Computed values

With r2SCAN meta-GGA, we obtain for rhombohedral Au1 O2 Rh1 in R3̄m, No. 166 a lowest Γ-point phonon frequency excluding acoustic modes (imaginary reported as negative) of 107.2 cm⁻¹, a mean coefficient of linear thermal expansion at room temperature of 5.603 ppm/°C, a linear thermal expansivity normal to the c-axis at room temperature of 4.827 ppm/°C, a CTE ∥ c at room temperature of 7.156 ppm/°C, an average Grüneisen parameter at room temperature of 1.235 and an isobaric heat capacity at room temperature of 76.44 J/(mol K).
Calculations on cubic K2 O6 Ru1 Sc1 in Fm3̄m, No. 225 with PET-OMAD-S (machine-learned potential) yield a lowest Γ-point phonon frequency excluding acoustic modes (imaginary reported as negative) of 148.3 cm⁻¹, a mean coefficient of linear thermal expansion at room temperature of 7.336 ppm/°C, an average Grüneisen parameter at room temperature of 1.138, an isobaric heat capacity at room temperature of 201.7 J/(mol K) and an entropy at 298.15 K of 205.4 J/(mol K).
With DFT (PBEsol), we obtain for CuGe2P3 in Imm2 a lowest Γ-point phonon frequency excluding acoustic modes (imaginary reported as negative) of 79.55 cm⁻¹, a mean coefficient of linear thermal expansion at room temperature of 5.766 ppm/°C, an average Grüneisen parameter at room temperature of 0.797, an isobaric heat capacity at room temperature of 132.30 J/(mol K) and an entropy at 298.15 K of 162.06 J/(mol K). As measured, CuGe2P3 (phase not stated) has a linear thermal expansion coefficient of 8.21 10⁻⁶/K (300 K) and a heat capacity of 130 J/(mol K) (300 K).
Calculations on cubic Cu1 Ga1 Rh2 in Fm3̄m, No. 225 with PET-OMAD-S (machine-learned potential) yield a lowest Γ-point phonon frequency excluding acoustic modes (imaginary reported as negative) of 173.5 cm⁻¹, a mean coefficient of linear thermal expansion at room temperature of 11.44 ppm/°C, an average Grüneisen parameter at room temperature of 2.262, an isobaric heat capacity at room temperature of 96.08 J/(mol K) and an entropy at 298.15 K of 128.88 J/(mol K).
With PET-OMAD-S (machine-learned potential), we obtain for tetragonal Be1 Mg1 Se2 in I4̄2d, No. 122 a lowest Γ-point phonon frequency excluding acoustic modes (imaginary reported as negative) of 86.95 cm⁻¹, a mean coefficient of linear thermal expansion at room temperature of 5.129 ppm/°C, an average Grüneisen parameter at room temperature of 0.526, an isobaric heat capacity at room temperature of 86.72 J/(mol K) and an entropy at 298.15 K of 112.40 J/(mol K).
Calculations on InAsO4 in Cmcm with DFT (PBEsol) yield a lowest Γ-point phonon frequency excluding acoustic modes (imaginary reported as negative) of 85.03 cm⁻¹, an average electronic part of the relative permittivity of 3.811, a mean coefficient of linear thermal expansion at room temperature of 6.898 ppm/°C, an average Grüneisen parameter at room temperature of 0.592, an isobaric heat capacity at room temperature of 111.78 J/(mol K) and an entropy at 298.15 K of 120.24 J/(mol K). Measurements on InAsO4 (phase not stated) find a heat capacity of 119.32 J/(mol K) (298 K).
Calculations on tetragonal Ru1 Ta2 in I4/mmm, No. 139 with r2SCAN meta-GGA yield a lowest Γ-point phonon frequency excluding acoustic modes (imaginary reported as negative) of 145.4 cm⁻¹, a mean coefficient of linear thermal expansion at room temperature of 5.982 ppm/°C, an average Grüneisen parameter at room temperature of 1.837, an isobaric heat capacity at room temperature of 73.98 J/(mol K) and an entropy at 298.15 K of 108.00 J/(mol K).
Calculations on inverse perovskite Ca₃SnO with DFT (PBEsol) yield a lowest Γ-point phonon frequency excluding acoustic modes (imaginary reported as negative) of 119.9 cm⁻¹, a mean coefficient of linear thermal expansion at room temperature of 14.55 ppm/°C, an average Grüneisen parameter at room temperature of 1.502, an isobaric heat capacity at room temperature of 117.15 J/(mol K) and an entropy at 298.15 K of 153.55 J/(mol K).
Calculations on pyrite-type ruthenium oxide (RuO2) with PET-OMAD-S (machine-learned potential) yield a lowest Γ-point phonon frequency excluding acoustic modes (imaginary reported as negative) of 224.2 cm⁻¹, a mean coefficient of linear thermal expansion at room temperature of 4.935 ppm/°C, an average Grüneisen parameter at room temperature of 1.386, an isobaric heat capacity at room temperature of 53.37 J/(mol K) and an entropy at 298.15 K of 40.71 J/(mol K). Experiment gives RuO2 (P42/mnm) a linear thermal expansion coefficient of 3.6 10⁻⁶/K (polycrystal, 293 K) and a heat capacity of 56.5 J/(mol K) (298 K).
Calculations on tetragonal Ag1 Al1 Zr2 in P4/mmm, No. 123 with DFT (PBEsol) yield a lowest Γ-point phonon frequency excluding acoustic modes (imaginary reported as negative) of 114.5 cm⁻¹, a mean coefficient of linear thermal expansion at room temperature of 10.29 ppm/°C, an average Grüneisen parameter at room temperature of 1.653, an isobaric heat capacity at room temperature of 97.44 J/(mol K) and an entropy at 298.15 K of 136.52 J/(mol K).
Calculations on hexagonal Al1 Nb1 in P6₃/mmc, No. 194 with DFT (PBEsol) yield a lowest Γ-point phonon frequency excluding acoustic modes (imaginary reported as negative) of 99.62 cm⁻¹, a mean coefficient of linear thermal expansion at room temperature of 6.978 ppm/°C, a linear thermal expansivity normal to the c-axis at room temperature of 7.150 ppm/°C, a CTE ∥ c at room temperature of 6.635 ppm/°C, an average Grüneisen parameter at room temperature of 1.359 and an isobaric heat capacity at room temperature of 46.86 J/(mol K).
With r2SCAN meta-GGA, we obtain for orthorhombic Ge1 O8 Sn1 Zr2 in Cmmm, No. 65 a lowest Γ-point phonon frequency excluding acoustic modes (imaginary reported as negative) of 96.37 cm⁻¹, a mean coefficient of linear thermal expansion at room temperature of 3.558 ppm/°C, an average Grüneisen parameter at room temperature of 0.874, an isobaric heat capacity at room temperature of 224.9 J/(mol K) and an entropy at 298.15 K of 204.4 J/(mol K).
Calculations on rhombohedral Ba2 Cl1 Sb1 in R3̄m, No. 166 with DFT (PBEsol) yield a lowest Γ-point phonon frequency excluding acoustic modes (imaginary reported as negative) of 72.25 cm⁻¹, a mean coefficient of linear thermal expansion at room temperature of 27.34 ppm/°C, an average Grüneisen parameter at room temperature of 1.587, an isobaric heat capacity at room temperature of 102.08 J/(mol K) and an entropy at 298.15 K of 196.72 J/(mol K).
Calculations on MoP in P63/mmc with r2SCAN meta-GGA yield a lowest Γ-point phonon frequency excluding acoustic modes (imaginary reported as negative) of 169.7 cm⁻¹, a mean coefficient of linear thermal expansion at room temperature of 7.247 ppm/°C, a linear thermal expansivity normal to the c-axis at room temperature of 8.349 ppm/°C, a CTE ∥ c at room temperature of 5.042 ppm/°C, an average Grüneisen parameter at room temperature of 1.920 and an isobaric heat capacity at room temperature of 44.26 J/(mol K).
With r2SCAN meta-GGA, we obtain for cubic Ge1 Ti3 in Pm3̄n, No. 223 a lowest Γ-point phonon frequency excluding acoustic modes (imaginary reported as negative) of 138.4 cm⁻¹, a mean coefficient of linear thermal expansion at room temperature of 9.242 ppm/°C, an average Grüneisen parameter at room temperature of 1.457, an isobaric heat capacity at room temperature of 98.24 J/(mol K) and an entropy at 298.15 K of 123.24 J/(mol K).
With DFT (PBEsol), we obtain for tetragonal C1 Hf3 N2 in I4/mmm, No. 139 a lowest Γ-point phonon frequency excluding acoustic modes (imaginary reported as negative) of 130.5 cm⁻¹, a mean coefficient of linear thermal expansion at room temperature of 5.603 ppm/°C, an average Grüneisen parameter at room temperature of 1.689, an isobaric heat capacity at room temperature of 117.66 J/(mol K) and an entropy at 298.15 K of 127.68 J/(mol K).
With DFT (PBEsol), we obtain for rhombohedral C2 Ge1 Si1 in R3m, No. 160 a lowest Γ-point phonon frequency excluding acoustic modes (imaginary reported as negative) of 202.3 cm⁻¹, a mean coefficient of linear thermal expansion at room temperature of 2.978 ppm/°C, a linear thermal expansivity normal to the c-axis at room temperature of 2.984 ppm/°C, a CTE ∥ c at room temperature of 2.967 ppm/°C, an average Grüneisen parameter at room temperature of 0.806 and an isobaric heat capacity at room temperature of 60.48 J/(mol K).
With r2SCAN meta-GGA, we obtain for AgTlS in Pnma a lowest Γ-point phonon frequency excluding acoustic modes (imaginary reported as negative) of 24.75 cm⁻¹, a mean coefficient of linear thermal expansion at room temperature of 19.86 ppm/°C, an average Grüneisen parameter at room temperature of 1.084, an isobaric heat capacity at room temperature of 73.92 J/(mol K) and an entropy at 298.15 K of 154.32 J/(mol K). Experiment gives it a standard entropy of 136.7 J/(mol K) (298 K, EMF).
With r2SCAN meta-GGA, we obtain for trigonal As1 Ca1 Mg2 P1 in P3m1, No. 156 a lowest Γ-point phonon frequency excluding acoustic modes (imaginary reported as negative) of 138.2 cm⁻¹, a mean coefficient of linear thermal expansion at room temperature of 12.31 ppm/°C, a linear thermal expansivity normal to the c-axis at room temperature of 10.53 ppm/°C, a CTE ∥ c at room temperature of 15.88 ppm/°C, an average Grüneisen parameter at room temperature of 1.278 and an isobaric heat capacity at room temperature of 115.05 J/(mol K).
With PET-OMAD-S (machine-learned potential), we obtain for orthorhombic tantalum monoboride (TaB) in Cmcm, No. 63 a lowest Γ-point phonon frequency excluding acoustic modes (imaginary reported as negative) of 161.9 cm⁻¹, a mean coefficient of linear thermal expansion at room temperature of 5.511 ppm/°C, an average Grüneisen parameter at room temperature of 1.569, an isobaric heat capacity at room temperature of 37.84 J/(mol K) and an entropy at 298.15 K of 38.56 J/(mol K). In experiments on TaB (Cmcm), the heat capacity is 47.34 J/(mol K) (CrB type).
Calculations on Sc2S2Se in Immm with r2SCAN meta-GGA yield a lowest Γ-point phonon frequency excluding acoustic modes (imaginary reported as negative) of 78.29 cm⁻¹, a mean coefficient of linear thermal expansion at room temperature of 9.202 ppm/°C, an average Grüneisen parameter at room temperature of 0.970, an isobaric heat capacity at room temperature of 114.65 J/(mol K) and an entropy at 298.15 K of 146.10 J/(mol K).
With r2SCAN meta-GGA, we obtain for Mg3SSe2 in Immm a lowest Γ-point phonon frequency excluding acoustic modes (imaginary reported as negative) of 114.0 cm⁻¹, a mean coefficient of linear thermal expansion at room temperature of 16.54 ppm/°C, an average Grüneisen parameter at room temperature of 1.780, an isobaric heat capacity at room temperature of 142.86 J/(mol K) and an entropy at 298.15 K of 181.68 J/(mol K).
With DFT (PBEsol), we obtain for hexagonal B4 Hf1 Mo1 in P6/mmm, No. 191 a lowest Γ-point phonon frequency excluding acoustic modes (imaginary reported as negative) of 151.2 cm⁻¹, a mean coefficient of linear thermal expansion at room temperature of 6.182 ppm/°C, a linear thermal expansivity normal to the c-axis at room temperature of 3.857 ppm/°C, a CTE ∥ c at room temperature of 10.83 ppm/°C, an average Grüneisen parameter at room temperature of 1.785 and an isobaric heat capacity at room temperature of 101.04 J/(mol K).
Calculations on rhombohedral Ge2 Mg1 in R3̄m, No. 166 with DFT (PBEsol) yield a lowest Γ-point phonon frequency excluding acoustic modes (imaginary reported as negative) of 159.5 cm⁻¹, a mean coefficient of linear thermal expansion at room temperature of 16.51 ppm/°C, an average Grüneisen parameter at room temperature of 1.448, an isobaric heat capacity at room temperature of 72.99 J/(mol K) and an entropy at 298.15 K of 107.64 J/(mol K).
With DFT (PBEsol), we obtain for tetragonal Al1 Cu1 Pt2 in I4/mmm, No. 139 a lowest Γ-point phonon frequency excluding acoustic modes (imaginary reported as negative) of 96.51 cm⁻¹, a mean coefficient of linear thermal expansion at room temperature of 9.604 ppm/°C, an average Grüneisen parameter at room temperature of 2.226, an isobaric heat capacity at room temperature of 95.92 J/(mol K) and an entropy at 298.15 K of 135.44 J/(mol K).
Calculations on cubic B3 In1 N4 in P4̄3m, No. 215 with DFT (PBEsol) yield a lowest Γ-point phonon frequency excluding acoustic modes (imaginary reported as negative) of 271.3 cm⁻¹, an average electronic part of the relative permittivity of 5.662, a mean coefficient of linear thermal expansion at room temperature of 4.719 ppm/°C, an average Grüneisen parameter at room temperature of 1.376, an isobaric heat capacity at room temperature of 110.64 J/(mol K) and an entropy at 298.15 K of 76.864 J/(mol K).
With DFT (PBEsol), we obtain for rhombohedral H6 La1 Rh1 in R3̄m, No. 166 a lowest Γ-point phonon frequency excluding acoustic modes (imaginary reported as negative) of 84.90 cm⁻¹, a mean coefficient of linear thermal expansion at room temperature of 15.56 ppm/°C, a linear thermal expansivity normal to the c-axis at room temperature of 17.52 ppm/°C, a CTE ∥ c at room temperature of 11.63 ppm/°C, an average Grüneisen parameter at room temperature of 1.536 and an isobaric heat capacity at room temperature of 93.60 J/(mol K).
Calculations on PtSi in C2/m with r2SCAN meta-GGA yield a lowest Γ-point phonon frequency excluding acoustic modes (imaginary reported as negative) of 87.58 cm⁻¹, a mean coefficient of linear thermal expansion at room temperature of 6.427 ppm/°C, an average Grüneisen parameter at room temperature of 1.444, an isobaric heat capacity at room temperature of 45.22 J/(mol K) and an entropy at 298.15 K of 59.92 J/(mol K). When PtSi (Pnma) is measured, the linear thermal expansion coefficient is 14 10⁻⁶/K (298 K).
Calculations on cubic Fe3 Ga1 N1 in Pm3̄m, No. 221 with DFT (PBEsol) yield a lowest Γ-point phonon frequency excluding acoustic modes (imaginary reported as negative) of 155.1 cm⁻¹, a mean coefficient of linear thermal expansion at room temperature of 8.360 ppm/°C, an average Grüneisen parameter at room temperature of 1.976, an isobaric heat capacity at room temperature of 107.75 J/(mol K) and an entropy at 298.15 K of 123.60 J/(mol K).
Calculations on PbSi5 in Imm2 with r2SCAN meta-GGA yield a lowest Γ-point phonon frequency excluding acoustic modes (imaginary reported as negative) of 74.82 cm⁻¹, a mean coefficient of linear thermal expansion at room temperature of 3.414 ppm/°C, an average Grüneisen parameter at room temperature of 0.528, an isobaric heat capacity at room temperature of 125.82 J/(mol K) and an entropy at 298.15 K of 149.34 J/(mol K).
Calculations on hcp iridium (Ir) in P6₃/mmc, No. 194 with DFT (PBEsol) yield a lowest Γ-point phonon frequency excluding acoustic modes (imaginary reported as negative) of 127.4 cm⁻¹, a mean coefficient of linear thermal expansion at room temperature of 6.356 ppm/°C, a linear thermal expansivity normal to the c-axis at room temperature of 6.241 ppm/°C, a CTE ∥ c at room temperature of 6.587 ppm/°C, an average Grüneisen parameter at room temperature of 2.538 and an isobaric heat capacity at room temperature of 25.14 J/(mol K). As measured, Ir (Fm-3m) has a linear thermal expansion coefficient of 6.5 10⁻⁶/K (273 to 373 K), a linear thermal expansion coefficient of 6.4 10⁻⁶/K (298 K) and a heat capacity of 25 J/(mol K) (293 K). As measured, Ir (close-packed, Fm-3m) has a Grüneisen parameter of 2.4.
With DFT (PBEsol), we obtain for cubic C1 Hf3 N3 Ti1 in Pm3̄m, No. 221 a lowest Γ-point phonon frequency excluding acoustic modes (imaginary reported as negative) of 151.7 cm⁻¹, a mean coefficient of linear thermal expansion at room temperature of 6.171 ppm/°C, an average Grüneisen parameter at room temperature of 1.795, an isobaric heat capacity at room temperature of 156.88 J/(mol K) and an entropy at 298.15 K of 158.64 J/(mol K).